DFT results

At the r2SCAN meta-GGA level, Sr2PdAu2 (C2/m) shows a reflectance (450 nm) of 39 %, a reflectance (550 nm) of 43 %, a reflectance (633 nm) of 45 % and a reflectance (650 nm) of 45 %. According to r2SCAN+rVV10, Cs2CaThTe4 (P2/m) (T/K = 300) has a lattice thermal conductivity of 1.5 W/(m K), an isotopically pure lattice thermal conductivity of 1.5 W/(m K), a lattice thermal conductivity in 100 nm grains of 1.1 W/(m K), a lattice thermal diffusivity of 1.5 mm²/s, an isochoric heat capacity of 0.99 MJ/(m³ K) and a heat capacity weighted anharmonic linewidth percent of frequency of 1.9. According to r2SCAN meta-GGA, MgAg2In2 (P-3m1) has a nearest neighbours (Ag–In) of 2.77 Å and a nearest neighbours (Mg–Ag) of 2.82 Å. At the r2SCAN+rVV10 level, a (001) slab of MgScInS4 (P2/c) shows a surface energy of 0.73 J/m2. At the MACE-MPA-0 (machine-learned potential) level, CDP (Fdd2) shows a volume of 15.7 Å³/atom. In experiments on CsH2PO4 (P21/m), the volume is 14.67 Å³/atom (diffraction). At the HSE06 hybrid DFT level, MgHgSi2As4 (I-4) shows an electronic permittivity of 10.8, a refractive index of 3.28, a birefringence of 0.060, a reflectance below the gap of 0.284 and an electronic polarisability of 34.6 Å³ per formula unit. At the HSE06 hybrid DFT level, the (100) surface of LaCu7O12 (Im-3) (ending in half a plane of O over 2 O and 4 Cu, from the bulk band edges) shows a surface ionization energy of 7.09 eV. At the r2SCAN meta-GGA level, La2Pd6P3 (P-62m) shows an energy of formation of -1.00 eV/atom. At the r2SCAN meta-GGA level, NbWMo3 (I4mm) shows an energy of formation of -0.06 eV/atom. At the r2SCAN meta-GGA level, yttrium oxytungstate (P4_2/mnm) shows a field gradient Vzz (Y) of 6.17 ×10²¹ V/m², a field gradient's asymmetry (Y) of 0.28, a field gradient Vzz (W) of 11.6 ×10²¹ V/m² and a field gradient's asymmetry (W) of 0.43. At the r2SCAN meta-GGA level, TiCoAl2 (Cmcm) shows a mean interband ε2 from 800 to 2500 nm of 31. At the r2SCAN meta-GGA level, the complex formed by a fluorine interstitial and a fluorine interstitial in elemental silicon-I shows a transition level above valence band (+2/0) of -0.25 eV. According to r2SCAN+D3(BJ), NbMoS3Se (P3m1) (under uniaxial strain of +1.5% in the [11-20] direction) has a lowest optical phonon at the zone centre (negative if imaginary) of 25.48 cm⁻¹. At the r2SCAN meta-GGA level, Sr3Ge2B6O16 (P-1) shows a vibrational free energy (50 K) of 101 meV/atom, a vibrational free energy (100 K) of 100 meV/atom, a vibrational free energy (200 K) of 93 meV/atom, a vibrational free energy (298 K) of 81 meV/atom, a vibrational free energy (600 K) of 14 meV/atom and a vibrational free energy (1000 K) of -125 meV/atom. At the r2SCAN+rVV10 level, Ba2ZnP2 (Ibam) shows a mean Bader charge (Ba) of 1.32 e, a mean Bader charge (Zn) of 0.47 e and a mean Bader charge (P) of -1.56 e. At the r2SCAN with HSE06 band edges level, a bromine interstitial in Y3O4Br (Cmcm) (in the growth limit that most favours this defect) shows a formation energy with Fermi level in mid gap of 2.16 eV. According to r2SCAN meta-GGA, m-lanthanum orthoniobate has a mean Bader charge (La) of 2.25 e, a mean Bader charge (Nb) of 2.77 e and a mean Bader charge (O) of -1.25 e. According to r2SCAN + spin-orbit coupling, mobile holes (h⁺) in Mg2SnGeN4 (Pmn2_1) has a Seebeck coefficient at 600 K (doping 1e+18 per cm³) of 785 μV/K, a Seebeck coefficient at 600 K (doping 1e+19 per cm³) of 587 μV/K, a Seebeck coefficient at 600 K (doping 1e+20 per cm³) of 390 μV/K and a Seebeck coefficient at 600 K (doping 1e+21 per cm³) of 201 μV/K. According to r2SCAN+rVV10 with HSE06 band edges, S on Sn's site in SnS2 (R-3m) (site 3a at 0 0 0) has a unpaired electrons (charge +2) of 0.00, a unpaired electrons (charge +1) of 1 and a unpaired electrons (charge 0) of 0.00. At the r2SCAN meta-GGA level, Ca2MoO5 (C2) shows a shear modulus of 31.0 GPa, a Young's modulus of 82.4 GPa, a Poisson ratio of 0.33, a density of 3.54 g/cm³, a hydrostatic bulk modulus of 77.5 GPa and a universal anisotropy index of 1.4. According to BEEF-vdW, FrNa2Li3P2 (R-3m) has a hole mass (harmonic mean over directions) of 0.875 m_e. According to HSE06 hybrid DFT, ZrFe2Pd8 (C2/m) has a computed band gap of 0.00 eV. At the r2SCAN meta-GGA level, the (001) surface of W3Re (Cmmm) (remark: on the W side of (001), next to W) shows a barrier to splitting adsorbed H2O in r2SCAN of 0.50 eV, a transition-state energy for splitting H2O in r2SCAN of -0.12 eV and an energy of H2O's fragments side by side in r2SCAN of -1.93 eV. According to r2SCAN meta-GGA, a neutral Sb-on-Bi antisite in SrZnBiSb (C2/m) (32-atom cell, from the pure elements) has a defect formation energy of -0.16 eV. At the PET-OMat-S+D3(BJ) (machine-learned potential) level, TiSn4S8Se2 (C2/m) shows a bulk modulus of 32 GPa. According to r2SCAN0, tolbachite (CuCl2) (C2/m) has an energy of formation of -0.92 eV/atom. When it is measured, the formation enthalpy is -220.1 kJ/mol (298 K). According to r2SCAN meta-GGA, LaAu9Zn3 (C2/m) has a volume of 18.2 Å³/atom. At the r2SCAN+rVV10 level, Cu (111)/NaO (10-10), coincidence cell 2 shows a shortest distance across of 2.22 Å and an interface dipole of 3.00 eV. At the r2SCAN+rVV10 shifted to the HSE06 gap level, C16H8S3 (Pmn2_1) shows a refractive index at 589 nm (along a) of 2.72, a refractive index at 589 nm (along b) of 2.21 and a refractive index at 589 nm (along c) of 1.79. At the HSE06 hybrid DFT level, Rh2Ga2Ge (P-3m1) shows a density of states within about 0.2 eV of the Fermi level of 0.351 states/eV per atom. At the r2SCAN meta-GGA level, alpha′-aluminium hydride (T/K = 300) shows a frequency below which heat is carried (50%) of 129 cm-1 and a frequency below which heat is carried (90%) of 243 cm-1. According to r2SCAN meta-GGA, Ba2Zn2O2TeSe (P3m1) has a rms displacement along one axis at 0 K (Ba) of 0.039 Å, a rms displacement along one axis at 0 K (Zn) of 0.049 Å, a rms displacement along one axis at 0 K (O) of 0.061 Å, a rms displacement along one axis at 0 K (Te) of 0.039 Å and a rms displacement along one axis at 0 K (Se) of 0.044 Å.